When ScTe (P63/mmc, hexagonal) (+0.75% biaxial strain in the (10-10) plane) is calculated with SCAN+rVV10, the density of states within about 0.2 eV of the Fermi energy is 0.576 states/eV per atom, the energy difference ΔE with respect to the unstrained lattice is 0.513 meV/atom and the average in-plane normal stress (+ tensile, − compressive) is 0.744 GPa. When Cs2(OH)Br (P21/m, monoclinic) is calculated with r²SCAN+rVV10, the mh* along b is 3.1 m_0 and the hole effective mass along the c axis is 9.1 m_0. When BaBi2F12 (P1, triclinic) is calculated with r²SCAN+rVV10, the single-crystal elastic constant C45 is 1.1 GPa, the single-crystal elastic constant C46 is 1.5 GPa and the single-crystal elastic constant C56 is 2.7 GPa. We ran r²SCAN+rVV10 on C8H6N2O2 (P-1) and found that its K/G is 2.51, its longitudinal acoustic velocity is 3.98 km s⁻¹, its sound velocity vT (shear mode) is 2.03 km s⁻¹, its average elastic wave velocity vm is 2.28 km s⁻¹, its Debye characteristic temperature is 319 K and its theoretical minimum κL is 0.99 W/m·K. We ran r²SCAN with HSE06's shift on a-As19P15Sb10Te56 (remark: a learned potential made the glass; this method failed a lab check: Tauc gap, between like materials) and found that its calculated optical band gap Eg from the Tauc plot is 0.589 eV. When BiCu3O2(SeO3)2Br (Pmmn) is calculated with r²SCAN+rVV10, the energy above the hull (EAH) is 0.0 meV/atom, the crystal binding energy relative to isolated atoms is 3.92 eV per atom, the ρ is 5.77 g/cc and the heat of formation with spin-orbit effects included is -0.913 eV per atom. We ran r2SCAN on Sr2TiO4 (P21/c, monoclinic) and found that its static dielectric constant ε0 is 12. When Sr2TiO4 (I4/mmm) is measured, the static permittivity is 37 (ceramic, microwave frequency). When a-Ge35Ga18Te26Se21 is calculated with r²SCAN+rVV10 (remark: a learned potential made the glass; this method failed its lab check; its conductivities tend to be low), the κAF at 600 K is 0.193 W/m·K. We ran HLE17 on CsCdTlCl6 (P312, trigonal) (+1.5% biaxial strain in the (0001) plane) and found that its calculated bandgap energy is 2.8 eV. When Ca2Au2Zn3 (C2/m) is calculated with r2SCAN, the DOS(EF) is 0.41 per eV per atom. When Sr2PdPt4As3 (P-4m2, tetragonal) is calculated with r2SCAN, the closest Pt–As contact distance is 2.40 angstrom, the closest Pd–Pt contact distance is 2.61 angstrom and the closest Sr–Pd contact distance is 3.30 angstrom. When ScNbF7 (Imma, orthorhombic) is calculated with HSE06+D3 (remark: the magnetic order is undecided), the net spin moment is 0.0 μ_B/atom. We ran r²SCAN with HSE06 band edges on a nitrogen monovacancy (V_N) in MgZrN2 (I41/amd, tetragonal) (in the growth that favours it most) (remark: further charges may be stable) and found that its formation energy at the VBM for charge state +3 is -2.94 eV, its formation energy at the VBM for charge state +2 is -2.16 eV, its formation energy at the VBM for charge state +1 is -0.63 eV and its formation energy at the VBM for charge state 0 is 0.96 eV. When Al3Ni2 (Immm) (+2% biaxial strain in the (100) plane, other dimensions held) is calculated with LDA, the density of states within about 0.2 eV of the Fermi energy is 0.439 states/eV per atom. We ran r2SCAN on nitrogen at an interstitial site (N_i) in a-Mg14.29Al28.57O57.14 (mean over sites) (remark: the same calculation in HSE06 failed its lab check; a learned potential made the glass) and found that its transition level (−1/−3) above Ev is 2.35 eV and its transition level (0/−3) above Ev is 2.10 eV. We ran GW (G₀W₀@r²SCAN) on Cu2ZnGeTe2S2 (C2, monoclinic) and found that its quasi-particle pole strength at the valence band top is 0.69 and its spectral weight of the quasiparticle peak at the CBM is 0.73. We ran r2SCAN on CdSnAs2 (P-4m2, tetragonal) (remark: without LO-TO splitting) and found that its maximum zone-center phonon frequency (no LO-TO splitting) is 224 1/cm. When MgZn5O6 (P31m, trigonal) is calculated with HSE06, the calculated min. direct gap is 2.94 eV. We ran the study of a defect in DD-RSH-CAM (with r²SCAN's lattice and size correction) on interstitial H in Ga11AlO18 (P3) and found that its donor level below the CBM (DD-RSH-CAM) is 0.17 eV, its DD-RSH-CAM acceptor ionisation energy of the defect, measured from the valence band edge is 6.00 eV, its DD-RSH-CAM energy separation between the deepest defect level and the nearer of the VBM and CBM is 0.17 eV and its E_f(H_i⁺) at the VBM (DD-RSH-CAM, relative to H2 gas) is -3.09 eV. When MgPd3Sb (P2/m, monoclinic) is calculated with r2SCAN, the product of resistivity and electron mean free path along the least favourable axis is 23.4 ×10⁻¹⁶ Ω m². When KNa2PtO2 (Pnnm, orthorhombic) is calculated with HSE06, the calculated min. direct gap is 1.73 eV. We ran HSE06 on C4H12Cl2CoN20 (P4nc, tetragonal) (at 4 GPa) and found that its average volume per atom is 9 Å³/atom. In the lab, C4H12Cl2CoN20 (P4nc) at ambient pressure shows a volume of 10.23 Å³/atom (153 K, diffraction). We ran r2SCAN on BaAg2Sn2 (I4/mmm) and found that its enthalpy of formation is -0.3 eV per atom. We ran PET-MAD-S 1.6 (machine-learned potential) on KAlS2 (I-4m2, tetragonal) and found that its second-order elastic constant C44 is 21.54 GPa, its Poisson's ratio (Voigt–Reuss–Hill average) is 0.258, its polycrystalline P-wave velocity is 5.664 km s⁻¹, its transverse sound velocity vt of the polycrystalline aggregate is 3.236 km s⁻¹ and its θD from the mean sound velocity is 378.5 K. When Ba4O3F2 (C2/m) is calculated with r2SCAN, the electron effective mass along b is 0.58 m_0, the conduction-band effective mass 12° off the bc-plane normal is 0.61 m_0 and the effective electron mass at 12° to the c direction is 0.89 m_0. When n-type carriers in Zn5In2S8 (I-4m2, tetragonal) is calculated with r²SCAN+SOC, the Seebeck coefficient α for a doping density of 1e+18/cm³ at 900 K is -438 μV/K, the Seebeck coefficient α for a doping density of 1e+19/cm³ at 900 K is -246 μV/K and the Seebeck coefficient α for a doping density of 1e+20/cm³ at 900 K is -97 μV/K. When Ba2YTaO6 (I4/m, tetragonal) is calculated with r2SCAN, the electron–LO-phonon coupling constant αe is 2.78, the Eb (electron polaron) is 187 meV, the polaronic electron mass is 1.5 m_0 and the average LO phonon energy is 65 meV. We ran r2SCAN on ordered In0.5Ga0.5P (R3m, rhombohedral) and found that its lowest zone-center optical phonon frequency (negative if imaginary) is 48.34 1/cm, its lattice thermal conductivity (κxx + κyy + κzz)/3 at 300 K is 31.84 W/m·K, its in-plane (⊥ c) lattice thermal conductivity at 300 K is 33.57 W/m·K, its c-axis lattice thermal conductivity at 300 K is 28.39 W/m·K and its κl,avg (300 K, no isotope scattering) is 32.56 W/m·K. We ran r2SCAN on CdI2-type RhTe2 and found that its superconducting Tc (mu* = 0.10) is 5.0 K and its superconducting Tc (mu* = 0.16) is 3.0 K. When SrZnCl4 (I41/a, tetragonal) is calculated with r²SCAN+rVV10, the energy above the hull (EAH) is 0.0 meV/atom, the crystal binding energy relative to isolated atoms is 3.67 eV per atom and the ρ is 3.28 g/cc. We ran HSE06+D3(BJ) on C10H24P2O4 (C2/m, monoclinic) and found that its calculated bandgap energy is 4.9 eV. When K2Sb4O11 (C2/m, monoclinic) is calculated with r²SCANh, the static dielectric constant ε0 is 14.